Simulation summary

* Bi$_2$BaSb (P4/mmm, no. 123): r2SCAN+rVV10 net magnetic moment μ 0.00 μB/atom
* CaLaAl2 (Amm2): DFT (r2SCAN) formation energy from the elements -0.33 eV/atom
* ZnCdS$_2$ (P-4m2, no. 115), -2.4% biaxial strain parallel to (001): PET-OMAD-S+D3(BJ) (machine-learned potential) min. optical phonon freq. at Γ (imag. as negative) 61.25 cm⁻¹
* γ-Si3N4 (Fd-3m), +1% biaxial strain in the (001) plane: DFT-PBE calculated VBM–CBM gap 3.15 eV [experimental value: unstrained Si3N4 (cubic spinel, Fd-3m): band gap = 4.8 eV (powder, soft X-ray absorption and emission spectroscopy)]
* WHgO$_4$ (I4$_1$/a, no. 88): hybrid DFT (HSE06) calculated VBM–CBM gap 3.47 eV
* RhNi$_2$TlS$_4$ (Fmm2, no. 42): DFT-PBEsol formation energy from the elements -0.31 eV/atom
* alpha-Sn2P2O7 (P21/c): DFT (r2SCAN) formation energy from the elements -2.04 eV/atom
* CoRuAl2 (P4/mmm), 1 + 1 superlattice: PET-OMat-S (machine-learned potential) average volume per atom 12.7 Å³ per atom
* epsilon-ZnO$_2$H$_2$: G0W0@r2SCAN (with r2SCAN's spin-orbit coupling added) smallest direct bandgap in single-shot GW (G₀W₀) with spin–orbit effects 6.16 eV, calculated offset of the smallest direct gap above the band gap in G0W0 with SOC 0.00 eV
* Ge(SO4)2 (P-3): r2SCAN+D4 calculated VBM–CBM gap 4.72 eV
* Mn$_4$As$_2$Te (R-3m, no. 166): hybrid DFT (HSE06) maximum on-site magnetic moment 4.50 Bohr magnetons, J$_s$ 0.00 T, FM stabilisation energy against the most favourable competing order -222 meV per magnetic atom
* Pd$_5$Ca (P6/mmm, no. 191): DFT-PBEsol lattice constant a 5.256 Å, unit cell dimension c 4.382 Å, crystal density 9.062 g/cm3, average nearest-neighbor distance ⟨d$_{NN}$⟩ 2.708 Å [experimental value: a = 5.147, c = 4.224 Å (diffraction)]
* HfOF2 (P3121): hybrid DFT (HSE06) calculated minimum direct band gap 7.03 eV
* ZrMnHgF$_6$ (F-43m, no. 216): r2SCAN+U formation energy from the elements -3.11 eV/atom
* In$_3$PSb$_2$ (Imm2, no. 44): DFT-PBEsol elastic-constant Debye temperature T$_D$ 218.8 K
* Ga$_2$PSb (I-42d, no. 122): PET-OMAD-S (machine-learned potential) average volume per atom 23.8 Å³ per atom